First-principles data

formula & space group & system & measured & functional & result \\
\hline
BaAg4As2 & Cmmm & spin-paired calculation & - & r²SCAN & formation energy per atom -0.4 eV atom⁻¹ \\
BaIn4Sn & P6/mmm & - & - & r²SCAN & ρ_calc 6.67 g/cc; energy of cohesion 2.81 eV atom⁻¹; DOS at the Fermi level 0.418 per eV per atom \\
WTeO6 & P21/c & - & - & r²SCAN & conduction-band effective mass 0.51 m_0 \\
half-Heusler ScNiSb & F-43m & [001] axis strained by +2.4%, remaining dimensions unchanged & unstrained ScNiSb (F-43m): band gap 0.38 eV (Arrhenius fit of resistivity) & HSE & calculated bandgap energy 0.3 eV \\
PbO-type FeSe & - & spin-paired calculation & FeSe (P4/nmm): density 6.7 g/cm³ (300 K), cohesive energy 707 kJ/mol (heats of formation) & r²SCAN & ρ_calc 5.87 g/cc; energy of cohesion 3.63 eV atom⁻¹; DOS at the Fermi level 0.639 per eV per atom \\
BaMg2Sb2 & P-3m1 & - & - & mBJ & conduction-band effective mass 0.37 m_0 \\
bcc Li & - & biaxial ε∥ = -0.8%, (001) plane & unstrained Li (Im-3m): volume 21.61 Å³/atom (293 K, diffraction) & DFT-LDA & mean atomic volume 19 Å³ per atom \\
rutile SnO2 & P42/mnm & under 1.5 GPa pressure & SnO2 (P42/mnm) at ambient pressure: volume 11.91 Å³/atom (diffraction) & rigid-ion Morse (force field) & mean atomic volume 12 Å³ per atom \\
ordered Mg0.25Zn0.75O(11-20) surface & R3m & 4.8 Å slab & Mg0.25Zn0.75O (alloy, P63mc): band gap 3.83 eV (film, optical absorption) & PBE+D3(BJ) & calculated bandgap energy 1.8 eV \\
Ba2HfNbO6 & P4/mmm & - & - & r²SCAN+rVV10, for the best-conducting or the mean polarisation & lowest plasmon excitation energy (polarization-averaged or polarized along the best-conducting direction) 1.53 eV \\
BaOsIr5P2 & P4/mmm & - & - & r²SCAN & mean atomic volume 17 Å³ per atom \\
B6N5P & Cm & biaxial ε∥ = +2.4%, (001) plane & - & MACE-MPA-0 (machine-learned potential) & ΔE vs. the undeformed cell 13.53 meV atom⁻¹; mean in-plane stress (negative in compression) 12.63 GPa \\
BV2 & P-3m1 & - & - & r²SCAN & calculated bandgap energy 0.0 eV \\
Pb2HgBr6 & P-31m & - & - & optB86b-vdW & ρ_calc 6.00 g/cc \\
delafossite ScCuO2 & R-3m & biaxial ε∥ = +2%, (10-10) plane & - & PET-MAD-S 1.6 (machine-learned potential) & ΔE vs. the undeformed cell 10.35 meV atom⁻¹; mean in-plane stress (negative in compression) 6.336 GPa \\
fluorite-type LuH2 & Fm-3m & - & volume 10.62 Å³/atom (diffraction) & r²SCAN & mean atomic volume 10 Å³ per atom \\
ZnCSe3 & R-3c & - & - & RPBE & mean atomic volume 23 Å³ per atom \\
ZnZrN2 & Pna21 & - & - & r²SCAN & calculated bandgap energy 3.0 eV \\
NaNi2CoO6 & C2/m & - & - & r²SCAN+rVV10 & ρ_calc 5.04 g/cc; energy relative to competing phases 20 meV atom⁻¹; energy of cohesion 4.55 eV atom⁻¹ \\
NaNi2As2 & I4/mmm & - & - & r²SCAN & avg. imaginary dielectric constant from band-to-band transitions (800–2500 nm) 16.0; mean absorption cross section per unit volume of a small sphere in water at wavelengths from 700 to 1350 nm 8.5 μm² per μm³; mean absorption cross section per unit volume of a small sphere in water at wavelengths from 400 to 700 nm 27.4 μm² per μm³ \\
double perovskite K2NaGaF6 & - & - & - & r²SCAN, of the electrons alone, at long wavelengths & refractive index anisotropy (Δn) 0.000; RI 1.420 \\
fluorite-type BaF2 & - & Li_i^0 defect, supercell of 24 atoms & - & GGA-PBE & maximum displacement of a host atom from its unrelaxed position 0.716 Å \\
FeNb2S6 & P63/mcm & - & - & r²SCAN+rVV10 & ρ_calc 4.32 g/cc; energy relative to competing phases 65 meV atom⁻¹; energy of cohesion 5.05 eV atom⁻¹ \\
LiCaAs & P-6m2 & temperature: 300, grain: 50 & - & Boltzmann equation in PET-MAD, on a structure that the potential relaxed and DFT didn't & mean phonon thermal conductivity κph at 300 K from the Peierls-Boltzmann equation with a learned interatomic potential 3.12 W m⁻¹ K⁻¹; highest principal lattice thermal conductivity at 300 K from the Peierls–Boltzmann equation with a machine-learned force field 3.76 W m⁻¹ K⁻¹; smallest principal value of the MLIP-based BTE lattice thermal conductivity tensor at 300 K 2.80 W m⁻¹ K⁻¹; κL anisotropy (max/min) at 300 K from the phonon BTE with an ML potential 1.34; κL,avg (300 K, isotopically pure, BTE, MLIP) 3.16 W m⁻¹ K⁻¹; average fractional linewidth Γ/ω at T = 300 K from the phonon BTE with an ML potential 2.5 % \\
Cs2MnF5 & Cmc21 & - & - & PBE+U & ρ_calc 3.66 g/cc \\
HfZnGaAl & Pmmm & - & - & r²SCAN & formation energy per atom -0.4 eV atom⁻¹ \\
NbW3 & Fm-3m & - & - & PBEsol, Reuss's bound at 300 K & PBEsol Reuss bulk modulus KR at 300 K 283 GPa \\
Pt5SnGe & P4/mmm & - & - & anisotropic Eliashberg theory in PBEsol & Tc (aniso. Eliashberg) 0.0 K \\
Al2Si2O7 & P-31m & - & - & HSE & calculated bandgap energy 7.8 eV \\
BaMn2P2 & I4/mmm & - & - & r²SCAN, averaged at 300 K & direction-averaged hole mass 1.13 m_0 \\
K4ZnP2 & R-3m & - & - & r²SCAN+rVV10 & ρ_calc 2.02 g/cc; energy relative to competing phases -60 meV atom⁻¹; energy of cohesion 2.30 eV atom⁻¹ \\
Ba2TiOF6 & Cc & - & - & GGA-PBE & formation energy per atom -3.7 eV atom⁻¹ \\